Computed values

r²SCAN+SOC run on HfCo₂Ga (Fm3̄m) finished: net magnetic moment μ = 0.26 μB/atom [experiment: saturation moment per atom 0.15 μB]
PBEsol run on FrRbKH₃ (C2/m) finished: polycrystalline shear modulus in the Voigt-Reuss-Hill approximation = 8.86 GPa, VRH Young's modulus = 21.29 GPa, ω_max(Γ) of the simulation cell = 736.7 1/cm, enthalpy of mixing ΔH_mix from the P3̄m1 end members FrK₂H₃ and FrRb₂H₃ = 2.343 meV/atom, Poisson's ratio from the Hill-averaged bulk and shear moduli = 0.202, polycrystalline P-wave velocity = 2.551 km/s
r²SCAN run on Al2TiO5 (Pnma) finished: V/N = 9.7 Å3/atom
r²SCAN+rVV10 run on Pt₂SnBi₃ (Pm), 119Sn Mössbauer parameters finished: Sn isomer shift δ (vs. CaSnO₃ or SnO₂) = 2.07 mm/s, quadrupole splitting (QS) at the Sn site = 1.04 mm/s, zz component of the Sn electric-field-gradient tensor in its principal axis system = -11.4 ×10²¹ V/m², electric field gradient asymmetry η at the tin nucleus = 0.79
r²SCAN run on LaPt₂Al₄ (Pnma) (remark: metallic, and in good metals electrons carry most of the heat) finished: bulk-to-shear modulus ratio = 2.27, speed of sound (longitudinal) = 4.77 km/s, transverse wave speed cT = 2.51 km/s, Debye velocity = 2.81 km/s, θD = 315 K, κph,min = 0.77 W/(m·K)
r²SCAN run on yttrium calcium oxyborate (Cm) finished: C11 = 181 GPa, C12 = 71.0 GPa, C13 = 84.4 GPa, C22 = 185 GPa, C23 = 71.2 GPa, C33 = 169 GPa
r²SCAN+rVV10 run on Li6HgI8 (Fm-3m) finished: shortest Li–I bond length = 2.99 Å, shortest Hg–I bond length = 3.02 Å
r²SCAN with HSE06 band edges run on C-type yttrium oxide, magnesium substituting for yttrium, on the 24d position, fractional coordinates 0.28, 0, 0.25 (remark: further charges may be stable) finished: (0/1-) defect level above the top of the valence band = 1.34 eV, (0/1-) defect level below the bottom of the conduction band = 4.32 eV
PBEsol run on Ta3AlC2 (P63/mmc), at 4 GPa finished: lowest ω_opt(Γ) (< 0 if imaginary) = 51.39 1/cm
r²SCAN run on Y₂Ru₂Zn₁₅ (R3̄m) finished: imaginary part of the interband dielectric function at 3 eV = 12, imaginary part of the interband dielectric function at 5 eV = 9.1
r²SCAN run on Ta₃Nb (Fm3̄m) finished: bulk modulus = 196 GPa
r²SCAN+rVV10 run on Mg₅MnSb₄ (P3m1) finished: zz component of the Mn electric-field-gradient tensor in its principal axis system = -0.46 ×10²¹ V/m², electric field gradient asymmetry η at the manganese nucleus = 0.86, Mn NQCC (absolute value) = 3.71 MHz, highest nuclear quadrupole resonance frequency of manganese = 1.00 MHz
r²SCAN+U run on Cs₂TlCoF₆ (Immm) finished: conduction-band density-of-states effective mass = 24 m₀, conduction-band effective DOS at 300 K = 2.9e+21 cm⁻³, energy of the next same-spin conduction band above the lowest conduction band = 0.24 eV, mh = 0.98 m₀, density-of-states mass md* for holes = 1.3 m₀, valence band effective density of states Nv at 300 K = 3.7e+19 cm⁻³
r²SCAN run on Sr2Pd2Au15 (R-3m), (21-31) surface finished: surface formation energy = 0.95 J m⁻²
r²SCAN run on Os₃As₂S₄ (P2₁/c) finished: formation enthalpy = -0.40 eV per atom
r²SCAN+U+rVV10 run on TlAgFe₂Cl₈ (R3̄) finished: energy above the convex hull = 8 meV/atom, density ρ = 3.84 g/cm³, formation energy with SOC = -0.989 eV per atom
optB88-vdW run on IrRu₂ (I4/mmm), with the lattice vectors of IrPt₂ finished: calculated band gap Eg = 0.00 eV
r²SCAN run on Ba2Zn4Ga3Ge (P-4m2) finished: 5p orbital population per Ba atom (occupied states) = 6.0, Ba 5p-band center vs. EF (occupied states) = -13.28 eV, 3d orbital population per Zn atom (occupied states) = 10, Zn 3d-band center vs. EF (occupied states) = -7.29 eV, 4s orbital population per Ga atom (occupied states) = 1.6, Ga 4s-band center vs. EF (occupied states) = -5.93 eV
r²SCAN+rVV10 run on Sr4BiSbO (Cmcm), 121Sb Mössbauer spectrum finished: Sb isomer shift δ (vs. InSb) = 1.64 mm/s, electric quadrupole interaction parameter eQV_zz for antimony = 1.59 mm/s, zz component of the Sb electric-field-gradient tensor in its principal axis system = -3.62 ×10²¹ V/m², electric field gradient asymmetry η at the antimony nucleus = 0.58
r²SCAN+U run on MnIn₂GeO₆ (R3) finished: avg. Bader vol. (Mn) = 10.1 Å³, avg. Bader vol. (In) = 11.9 Å³, avg. Bader vol. (Ge) = 6.3 Å³, avg. Bader vol. (O) = 12.5 Å³
r²SCAN+U run on double perovskite Sr₂NiTeO₆ (C2/m) finished: net magnetic moment μ = 0.00 μB/atom
r²SCAN run on SrPdAuGa2 (P4/nmm) finished: orbital-resolved DOS at EF for Sr 4d (eV⁻¹ per Sr atom) = 0.37, orbital-resolved DOS at EF for Pd 4d (eV⁻¹ per Pd atom) = 0.22, orbital-resolved DOS at EF for Au 5d (eV⁻¹ per Au atom) = 0.091, orbital-resolved DOS at EF for Ga 4s (eV⁻¹ per Ga atom) = 0.053, orbital-resolved DOS at EF for Ga 4p (eV⁻¹ per Ga atom) = 0.48
r²SCAN+rVV10 run on In(101)/AgInSe₂(110) stack finished: minimum distance across the interface d_min = 2.70 Å, dipole-induced potential shift at the interface = -0.950 eV
LDA (VWN) run on infinite-layer PrNiO₂ finished: net magnetic moment μ = 0.47 μB/atom